Simulation summary

- LaAgSb in P6_3/mmc, hexagonal: r2SCAN+rVV10 cell volume per atom 26.9 Å3/atom
- TaMo4 in I4/mmm: DFT-r2SCAN cell volume per atom 16.1 Å3/atom
- GeNb3Te6 in Pnma, orthorhombic: r2SCAN+rVV10 cell volume per atom 26.6 Å3/atom
- Y2GeO5 in C2/c: DFT-r2SCAN cell volume per atom 14.1 Å3/atom; vs measured: volume = 14.09 Å³/atom (300 K, diffraction)
- ZrO2 in Pnma, orthorhombic, under 1.5 GPa: DFT-PBEsol cell volume per atom 20.7 Å3/atom; vs measured: ZrO2 (P21/c) at ambient pressure: volume = 11.88 Å³/atom (diffraction)
- Si2Se in Cmcm, orthorhombic: DFT-r2SCAN cell volume per atom 23.6 Å3/atom
- LiCeO2 in P2_1/c, monoclinic: r2SCAN+U cell volume per atom 12.7 Å3/atom
- ZrCl4 in P2/c, monoclinic: r2SCAN+D3(BJ) cell volume per atom 27.3 Å3/atom; vs measured: volume = 27.82 Å³/atom (diffraction)
- LaMgN3 in P-1, triclinic: DFT-r2SCAN cell volume per atom 13.7 Å3/atom
- PtPd3Mn4 in I4/mmm, -2.4% uniaxial strain along [100]: DFT-PBEsol cell volume per atom 13.8 Å3/atom
- Mg8Pt2Si in Immm, orthorhombic: DFT-r2SCAN cell volume per atom 18.4 Å3/atom
- La6Sn2NF in Fm-3m, cubic: r2SCAN+rVV10 cell volume per atom 26.2 Å3/atom
- Ca2CuZn2P3 in P63/mmc: DFT-r2SCAN cell volume per atom 18.7 Å3/atom; vs measured: volume = 19.04 Å³/atom (diffraction)
- Na4WO5 in I4: DFT-PBEsol cell volume per atom 12.6 Å3/atom
- YTaIr2Sb2 in Pmn2_1, orthorhombic: DFT-PBEsol cell volume per atom 21.0 Å3/atom
- Y10In3Bi3 in P-62m: DFT-PBEsol cell volume per atom 28.2 Å3/atom
- Cu2CoF8 in P-1, triclinic: r2SCAN+U+rVV10 cell volume per atom 11.7 Å3/atom
- TiPt6Pd in P4/mmm, tetragonal, under 15 GPa: DFT-r2SCAN cell volume per atom 14.3 Å3/atom
- HfSeH2 in R-3m, -1% biaxial strain in the (0001) plane: rVV10 cell volume per atom 12.9 Å3/atom
- Ta2.25Ru0.75N5 in Cmcm, orthorhombic, substitutionally disordered alloy: DFT-r2SCAN cell volume per atom 12.6 Å3/atom
- La2Ru2Al2C in C2/m, monoclinic: DFT-r2SCAN cell volume per atom 20.3 Å3/atom
- La6CoSn2 in P-62m, hexagonal: r2SCAN+rVV10 cell volume per atom 30.3 Å3/atom
- MoS3 in R-3: rev-vdW-DF2 cell volume per atom 20.3 Å3/atom
- TiAu6In2 in C2/m, monoclinic: DFT-r2SCAN cell volume per atom 18.4 Å3/atom